Na<sub>3</sub>CuMn<sub>2</sub>Te<sub>4</sub> (No. 8); r2SCAN; largest altermagnetic splitting: 0.25 eV; mean altermagnetic splitting: 0.040 eV; lead of the best altermagnetic order over the best other: 0.8 meV per magnetic atom
KAl(CN<sub>2</sub>)<sub>2</sub> (No. 142); HSE06; calculated least direct gap: 5.49 eV
rock-salt SrS (No. 225); r2SCAN; bulk modulus: 52 GPa [measured: bulk modulus 58 GPa]
hexagonal GaS; DD-RSH-CAM with spin-orbit coupling; calculated excess of the least direct gap over the band gap by DD-RSH-CAM: 0.57 eV
Ni<sub>3</sub>Pt<sub>4</sub>O<sub>8</sub> (No. 2); r2SCAN+U (remark: the magnetic order is undecided); net magnetic moment: 0.3 μB per atom
LiNiSb (No. 129); r2SCAN; density: 6.09 g/cm³; cohesive energy: 3.33 eV/atom; states at Fermi level: 0.654 per eV per atom
Ti<sub>3</sub>MoAl<sub>4</sub> (No. 139); r2SCAN; formation energy: -0.4 eV per atom
L21 ScCu<sub>2</sub>Ga; r2SCAN; net magnetic moment: 0.0 μB per atom
B3 AlSb; PBE; volume: 30 Å³ per atom [measured: volume 28.86 Å³/atom (diffraction)]
CrSeI (No. 131), transition: Curie; r2SCAN fit to orders, Monte Carlo; Curie temperature by the fit to orders: 168 K
zincite (ZnO), -1% equibiaxial strain in (0001); PBEsol; volume: 12 Å³ per atom [measured: unstrained ZnO (P63mc): volume 11.80 Å³/atom (diffraction)]
RbVWBr6 (P3m1); r2SCAN+U+rVV10; calculated band gap: 3.1 eV